Simulation summary

Crystal  Space group  System  Functional  Remark  Result
Ba22Rb2Si8O39  P4/m, tetragonal  pH: 7  a Pourbaix diagram (r2SCAN, with tabulated energies of ions and oxides)  -  energy above the Pourbaix hull at pH = 7 and E = 1.23 V 0.54 eV per atom; fraction of non-O, non-H atoms dissolved or released as gas at pH 7 and 1.23 V 100 %; volume ratio of oxygen-containing solid products to the parent phase at pH 7 and 1.23 V 0.0
anti-CdI2-type Ti2O  -  -0.5% [0001] uniaxial strain  r2SCAN meta-GGA  -  average volume per atom 12 Å3/atom
Ga3AlSe4  P63mc  at 300 K  r2SCAN+rVV10  -  phonon thermal conductivity (κ_ph) 17 W m-1 K-1; monoisotopic lattice thermal conductivity 19 W m-1 K-1; lattice thermal conductivity of a polycrystal with 100 nm grains 8.4 W m-1 K-1; lattice thermal diffusivity (D_lat) 11 mm²/s; volumetric specific heat at constant volume 1.56 MJ/(m³ K); specific-heat-weighted anharmonic phonon linewidth in percent of frequency 0.68
TiTa3C2Ge2  P3m1, trigonal  -  PET-MAD-S 1.6 (machine-learned potential)  -  arithmetic mean of the Voigt and Reuss shear moduli 82.78 GPa; Hill-averaged Young's modulus 215.0 GPa; stiffness matrix element C11 258.4 GPa; stiffness matrix element C12 108.8 GPa; stiffness matrix element C13 158.7 GPa; stiffness matrix element C33 238.7 GPa
RhFe5  P4/mmm, tetragonal  -  r2SCAN+SOC  -  spin magnetization 2.35 T
Li4BiRhO6  C2  -  r2SCAN meta-GGA  -  formation energy from the elements -1.6 eV per atom
Ga3Fe14Y2C2  C2/m, monoclinic  -  r2SCAN meta-GGA  -  net magnetization 1.6 Bohr magnetons per atom
Pa4CeN5  R-3m, rhombohedral  -  r2SCAN meta-GGA  -  cohesive energy 7.13 eV per atom; ρ_calc 12.3 g/cc; SOC-corrected formation energy -1.803 eV per atom
IrNiW2  Pmmm, orthorhombic  -  r2SCAN meta-GGA  -  W 5d orbital occupancy per atom 5.0; centroid of the occupied W 5d PDOS (E_F = 0) -3.28 eV; Ni 3d orbital occupancy per atom 8.8; centroid of the occupied Ni 3d PDOS (E_F = 0) -2.27 eV; Ir 5d orbital occupancy per atom 7.8; centroid of the occupied Ir 5d PDOS (E_F = 0) -3.99 eV
Sn3GaAu4La2  P-4m2, tetragonal  -  r2SCAN meta-GGA  -  reflectance at a wavelength of 450 nm 53 %; reflectance at a wavelength of 550 nm 54 %; reflectance at a wavelength of 633 nm 55 %; reflectance at a wavelength of 650 nm 54 %
SrIn2P2  P63/mmc  electrons  HSE06+SOC  -  S at carrier concentration 1e+18 cm⁻³ and T = 300 K -218 μV/K; S at carrier concentration 1e+19 cm⁻³ and T = 300 K -88 μV/K; S at carrier concentration 1e+20 cm⁻³ and T = 300 K -136 μV/K; S at carrier concentration 1e+21 cm⁻³ and T = 300 K -48 μV/K
Ir2La2Si  C2/c, monoclinic  -  r2SCAN meta-GGA  -  ε_2 at 0.5 eV excluding the intraband (Drude) term 44; ε_2 at 0.75 eV excluding the intraband (Drude) term 39; ε_2 at 1 eV excluding the intraband (Drude) term 38; ε_2 at 1.25 eV excluding the intraband (Drude) term 29; ε_2 at 1.5 eV excluding the intraband (Drude) term 23; ε_2 at 2 eV excluding the intraband (Drude) term 19
Sc2I2Br  C2/m, monoclinic  -  HSE06 hybrid DFT  -  calculated direct gap E_g^dir 1.24 eV; calculated E_g (with SOC) 0.98 eV; calculated spin-orbit-corrected direct band-gap energy 1.23 eV
Au6SrBa12  Im-3, cubic  -  r2SCAN meta-GGA  -  average volume per atom 47 Å3/atom
F-terminated diamond (001)/TiAl2 interface  -  -  r2SCAN with HSE06 band edges  this method failed its lab check  n-type Schottky barrier 1.28 eV; p-type Schottky barrier 4.02 eV
Ni3S4  Fd-3m, cubic  -  r2SCAN meta-GGA  -  √⟨u²⟩ per Cartesian component for Ni at 0 K 0.040 Å; √⟨u²⟩ per Cartesian component for S at 0 K 0.046 Å